{"formula": "InGa2PSb2", "sg": "P3m1, no. 156", "xc": "PET-MAD-S 1.6 (machine-learned potential)", "remark": "metallic, and in good metals electrons carry most of the heat; the lattice part leaves out scattering by electrons, so may be too high", "average lattice thermal conductivity at 300 K [W m⁻¹ K⁻¹]": 8.103, "lattice contribution to the thermal conductivity normal to the c axis at 300 K [W m⁻¹ K⁻¹]": 8.690, "phonon thermal conductivity along the c-axis at 300 K [W m⁻¹ K⁻¹]": 6.927, "average lattice thermal conductivity of the isotopically pure crystal at 300 K [W m⁻¹ K⁻¹]": 8.171}
{"formula": "Ba2SiAs2", "sg": "P2_1/c, no. 14", "xc": "r2SCAN+rVV10", "avg. Bader vol. (Ba) [Å3]": 28.3, "avg. Bader vol. (Si) [Å3]": 19.7, "avg. Bader vol. (As) [Å3]": 38.4}
{"formula": "brannerite-type zinc metavanadate", "case": "interstitial vanadium", "xc": "DD-RSH-CAM", "remark": "further charges may be stable", "(+2/+1) defect level above the top of the valence band [eV]": 3.63, "(+2/+1) defect level below the bottom of the conduction band [eV]": 1.24}
{"formula": "Nb5V5Ge6", "sg": "Amm2, no. 38", "xc": "r2SCAN", "magnetization M [μB/atom]": 0.00}
{"formula": "TiAuGa", "sg": "Immm, no. 71", "xc": "r2SCAN", "DOS at E_F [per eV per atom]": 0.45}
{"formula": "NaV2O5", "sg": "Pmmn", "xc": "r2SCAN+U and HSE06", "remark": "has imaginary modes", "high-frequency dielectric constant": 19.3, "real part of the refractive index": 4.40, "birefringence magnitude": 5.299, "sub-bandgap reflectance": 0.396, "electronic polarizability [Å³ per formula unit]": 20.0, "highest longitudinal-optic (LO) polar mode frequency [cm^-1]": 1065, "experiment": "electronic permittivity 3.9 (single crystal, along c, 300 K, oscillator fit to infrared reflectivity)"}
{"formula": "InSiSe", "sg": "R-3m, no. 166", "xc": "r2SCAN+rVV10", "computed volume deformation potential of the minimum direct band gap [eV]": 0.25, "bulk modulus under hydrostatic loading [GPa]": 33.9}
{"formula": "Ti in contact with GaSb (001)", "xc": "r2SCAN with HSE06 band edges", "remark": "this method failed a lab check: a barrier's change between two contacts on one III–V crystal; this method failed a lab check: a barrier's change between two nitrides or other such compounds on Si or Ge", "barrier height Φ_Bn [eV]": 0.345, "barrier height Φ_Bp [eV]": 0.193}
{"formula": "Sr3Ni4Cu2P6", "sg": "Immm, no. 71", "xc": "r2SCAN", "Ni 3d electron count per atom (filled states)": 8.9, "band center ε_3d − E_F of occupied Ni states [eV]": -2.28, "Cu 3d electron count per atom (filled states)": 9.7, "band center ε_3d − E_F of occupied Cu states [eV]": -3.76, "P 3p electron count per atom (filled states)": 4.1, "band center ε_3p − E_F of occupied P states [eV]": -4.03}
{"formula": "RbKLiAs", "sg": "R3m, no. 160", "xc": "r2SCAN+rVV10", "heat of formation [eV/atom]": -0.50}
{"formula": "Y2ZnSb", "sg": "Amm2, no. 38", "xc": "r2SCAN+rVV10", "density of states at the Fermi energy including spin-orbit interaction [per eV per atom]": 0.62}
{"formula": "ScRuSn2", "sg": "I4/mmm", "xc": "r2SCAN", "atomic volume [Å³/atom]": 20.7}